At the r²SCAN+rVV10 level, La3PSe2 (space group Immm, #71) shows a formation enthalpy of -2.18 eV/atom.

At the r2SCAN level, Hf3AlC (space group Cmcm, #63) shows a formation enthalpy of -0.68 eV/atom.

According to r2SCAN, thortveitite-type YDS has a formation enthalpy of -3.50 eV/atom.

According to r2SCAN, Ca9In4 (space group I4/m, #87) has a formation enthalpy of -0.43 eV/atom.

According to LDA, La2NiRhGe6 (space group Amm2) (remark: doubtful: it includes the strain energy of another functional's geometry) has a formation enthalpy of -0.75 eV/atom.

At the PBEsol level, ZrScAl6 (space group Fm-3m) shows a formation enthalpy of -0.49 eV/atom.

At the r2SCAN level, V2Fe2Co (space group Cmcm, #63) shows a formation enthalpy of -0.06 eV/atom.

At the r2SCAN level, Cr2Pd8Ge (space group Immm, #71) shows a formation enthalpy of -0.20 eV/atom.

According to r2SCAN, ordered Ba0.5Sr0.5AmO3 (space group P21/m, #11) has a formation enthalpy of -3.07 eV/atom.

At the r²SCAN+rVV10 level, kyawthuite (bismuth antimonate) (space group C2/c, #15) shows a formation enthalpy of -1.59 eV/atom.

According to r2SCAN, Zr3ZnN2 (space group P63/mmc, #194) has a formation enthalpy of -1.37 eV/atom.

At the LDA level, CsRbAuCl (space group F-43m, #216) (remark: doubtful: it includes the strain energy of another functional's geometry) shows a formation enthalpy of -1.06 eV/atom.

According to PET-OMat-S (machine-learned potential), TiPt3Au2 (space group Cmmm, #65) has a formation enthalpy of -0.49 eV/atom.

According to r²SCAN-L, PbNb2S6 (space group P-31m, #162) (remark: doubtful: it includes the strain energy of another functional's geometry) has a formation enthalpy of -0.91 eV/atom.

According to HSE06, Ag2InIrO4 (space group P-31m) has a formation enthalpy of -0.77 eV/atom.

At the MS-B86bl level, a sheet of In2SeS (space group P63mc) (1 layer) (remark: doubtful: it includes the strain energy of another functional's geometry) shows a formation enthalpy of -0.50 eV/atom.

At the r2SCAN level, Li3TbEr2Se6 (space group C2/m, #12) shows a formation enthalpy of -1.96 eV/atom.

According to MACE-MPA-0 (machine-learned potential), WMoRuCu (space group Pmm2, #25) has a formation enthalpy of 0.17 eV/atom.

At the r²SCAN+rVV10 level, Cs2AgNbTe4 (space group C2, #5) shows a formation enthalpy of -0.81 eV/atom.

According to rSCAN, Cu5ZnAl2 (space group Cmmm, #65) (remark: doubtful: it includes the strain energy of another functional's geometry) has a formation enthalpy of -0.18 eV/atom.

At the r²SCAN+D3(BJ) level, TaNbAu3 (space group Cmcm, #63) shows a formation enthalpy of -0.11 eV/atom.

At the r2SCAN level, Ta3Ga2C2 (space group P63/mmc) shows a formation enthalpy of -0.54 eV/atom.

At the r²SCAN+rVV10 level, BiRuO5 (space group P1, #1) shows a formation enthalpy of -0.92 eV/atom.

According to HSE06, Cu4SnPbTe6 (space group Cm, #8) has a formation enthalpy of -0.22 eV/atom.

At the r2SCAN level, BaPd2Si (space group Pnma, #62) shows a formation enthalpy of -0.75 eV/atom.

At the r2SCAN level, Mg5Ag6Au (space group Immm, #71) shows a formation enthalpy of -0.20 eV/atom.

At the r2SCAN level, NaSr5GeSe5 (space group C2) (no spin) shows a formation enthalpy of -1.97 eV/atom.

According to RPA@r²SCAN, ordered PtIn0.2Al0.8 (space group P4/mmm, #123) has a formation enthalpy of -0.89 eV/atom.

At the PBEsol level, ordered La2Cu4GeSb2.5P0.5 (space group I-42m, #121) shows a formation enthalpy of -0.59 eV/atom.

When Ti5Ge3 (P63/mcm) is measured, the formation enthalpy is -558.4 kJ/mol (powder, 298 K, Knudsen effusion mass spectrometry). At the r2SCAN level, Ti5Ge3 (space group P63/mcm, #193) shows a formation enthalpy of -0.75 eV/atom.

At the r²SCAN+U level, SrCa2VF8 (space group P2/m, #10) shows a formation enthalpy of -3.88 eV/atom.

According to HSE06, GeB2O5 (space group C2, #5) has a formation enthalpy of -2.13 eV/atom.